Calculated properties

When tetragonal Cs5P5Se12 (P-4, no. 81) is calculated with r²SCAN, the average volume per atom is 34.9 Å³ per atom. In experiments on it, the volume is 33.46 Å³/atom (292 K, diffraction).
When orthorhombic Co4CuAgAl2 intermetallic (Cmmm, no. 65) is calculated with PET-OMat-S (machine-learned potential), the average volume per atom is 12.4 Å³ per atom.
When VO2(M1) (P21/c, no. 14) is calculated with r2SCAN+U, the average volume per atom is 9.9 Å³ per atom. As measured, VO2 (P21/c) has a volume of 9.79 Å³/atom (diffraction).
We ran PET-OMat-S (machine-learned potential) on monoclinic Mo3WC4 (molybdenum tungsten carbide) (Cm, no. 8) and found that its average volume per atom is 11.4 Å³ per atom.
We ran r2SCAN+rVV10 on Cs4Ga2Se5 (P-1) and found that its average volume per atom is 35.4 Å³ per atom. Measurements on it find a volume of 36.44 Å³/atom (diffraction).
When monoclinic GaIn3As4 (gallium indium arsenide) (P2/m, no. 10) (under an applied pressure of 1.5 GPa) is calculated with HSE, the average volume per atom is 21.8 Å³ per atom.
When monoclinic TiMoAl2 intermetallic (P21/m, no. 11) is calculated with r²SCAN, the average volume per atom is 15.4 Å³ per atom.
We ran r²SCAN on monoclinic Na2Sc2RuO6 (sodium scandium ruthenium oxide) (C2/m, no. 12) and found that its average volume per atom is 12.4 Å³ per atom.
When tetragonal TiNbAl2 intermetallic (P4/mmm, no. 123) is calculated with r²SCAN, the average volume per atom is 16.3 Å³ per atom.
When tetragonal Rh3Ir5 intermetallic (P4/mmm, no. 123) is calculated with r²SCAN, the average volume per atom is 14.0 Å³ per atom.
We ran r²SCAN on LaNbO3(TeO3) (P-1) and found that its average volume per atom is 14.6 Å³ per atom. Experimentally, it has a volume of 14.45 Å³/atom (diffraction).
When tetragonal Au6SnSb (gold tin antimonide) (I4/mmm, no. 139) is calculated with r²SCAN, the average volume per atom is 19.5 Å³ per atom.
When 2H-BaNiO3 (under biaxial strain of -1% in the (0001) plane) is calculated with MACE-MPA-0 (machine-learned potential), the average volume per atom is 13.4 Å³ per atom. In experiments on unstrained BaNiO3 (P63/mmc), the volume is 13.20 Å³/atom (diffraction).
When trigonal Mg7Pd2Zn intermetallic (P3m1, no. 156) is calculated with r²SCAN, the average volume per atom is 20.0 Å³ per atom.
We ran r²SCAN on Au2Ag (Cmcm) and found that its average volume per atom is 17.4 Å³ per atom.
When tetragonal Pb2NbTaO6 (lead niobium tantalum oxide) (P4/mmm, no. 123) (under an applied pressure of 4 GPa) is calculated with MACE-MPA-0 (machine-learned potential), the average volume per atom is 13.6 Å³ per atom.
We ran r²SCAN on HfZrO4 (hafnium zirconium oxide) (I41md, no. 109) and found that its average volume per atom is 11.2 Å³ per atom.
We ran r²SCAN on cubic CaTiO3 and found that its average volume per atom is 11.4 Å³ per atom. Experiment gives CaTiO3 (Pnma) a volume of 11.17 Å³/atom (298 K, diffraction).
We ran r²SCAN on orthorhombic Sr2Au2ZnSi5 (strontium gold zinc silicide) (Amm2, no. 38) and found that its average volume per atom is 19.7 Å³ per atom.
We ran rVV10 on UPd2Ge2 (I4/mmm) (remark: not the ground state) and found that its average volume per atom is 19.0 Å³ per atom.
We ran HISS on triclinic Ga4Te3Se3 (P1, no. 1) (under an applied pressure of 2 GPa) and found that its average volume per atom is 26.9 Å³ per atom.
When Cs2SiAs2 (Ibam) is calculated with r2SCAN+rVV10, the average volume per atom is 35.0 Å³ per atom. Experiment gives it a volume of 35.06 Å³/atom (diffraction).
When orthorhombic AgScF4 (silver scandium fluoride) (Cmmm, no. 65) is calculated with r²SCAN, the average volume per atom is 15.5 Å³ per atom.
When Hf2NiP (P21/m) is calculated with r²SCAN, the average volume per atom is 16.1 Å³ per atom.
When rhombohedral HfTi3NbN5 (hafnium titanium niobium nitride) (R3m, no. 160) is calculated with r²SCAN, the average volume per atom is 10.2 Å³ per atom.
We ran GGA-PBEsol on rhombohedral SrGa3 intermetallic (R-3m, no. 166) and found that its average volume per atom is 22.9 Å³ per atom.
We ran r²SCAN on a substitutionally disordered alloy of Cr0.5Ti1.5GeC (P63/mmc, no. 194) and found that its average volume per atom is 12.9 Å³ per atom.
We ran HSE on rhombohedral KGdS2 (potassium gadolinium sulfide) (R-3m, no. 166) and found that its average volume per atom is 26.6 Å³ per atom. Measurements on it find a volume of 26.29 Å³/atom (293 K, diffraction).
When wolframite-type MgMoO4 (P2/c, no. 13) (under an applied pressure of 6 GPa) is calculated with r²SCAN, the average volume per atom is 10.5 Å³ per atom. When MgMoO4 (C2/m) at ambient pressure is measured, the volume is 13.23 Å³/atom (293 K, diffraction).
When monoclinic Ag2ZrF7 (silver zirconium fluoride) (C2/c, no. 15) is calculated with r2SCAN+rVV10, the average volume per atom is 11.7 Å³ per atom.
When Zr4NiCu (I422) is calculated with r2SCAN+rVV10, the average volume per atom is 18.4 Å³ per atom.
We ran r2SCAN+rVV10 on cubic NaLaAuBi intermetallic (F-43m, no. 216) and found that its average volume per atom is 27.2 Å³ per atom.